In₆As₅N (P31m), +1% biaxial strain in the (10-10) plane by BEEF-vdW => volume per atom 28 Å3/atom
Hg₄Cu (I4/mmm) by r2SCAN+SOC => volume per atom 21 Å3/atom
Rb(O₂)₃F₂ (C2/m) by r2SCAN+rVV10 => volume per atom 16 Å3/atom
Li₂ZrP₂ (P3̄m1) by HSE12s+SOC => volume per atom 17 Å3/atom
PbThMo₁₀Re₂Se₆S₁₀ (P1̄) by DFT (r2SCAN) => volume per atom 20 Å3/atom
FeGeAl (I4mm) by DFT-PBEsol => volume per atom 13 Å3/atom
C6H2O2Br4 (P21/c) by r2SCAN+rVV10 => volume per atom 16 Å3/atom
LaCu₉Si₄ (I4/mcm) by DFT (r2SCAN) => volume per atom 13 Å3/atom
C₇H₉N (Fdd2), at 1.5 GPa by vdW-DF3-opt2 => volume per atom 8 Å3/atom [observed: C7H9N (Fdd2) at ambient pressure: volume 9.48 Å³/atom (120 K, diffraction)]
Y₆GeSi₂Se₃ (C2/m) by DFT (r2SCAN) => volume per atom 25 Å3/atom
berlinite (AlPO4) (P3221) by r2SCAN+rVV10 => volume per atom 13 Å3/atom [observed: volume 12.88 Å³/atom (298 K, diffraction)]
Pb₃BiNiNb₃O₁₃ (P1) by DFT (r2SCAN) => volume per atom 14 Å3/atom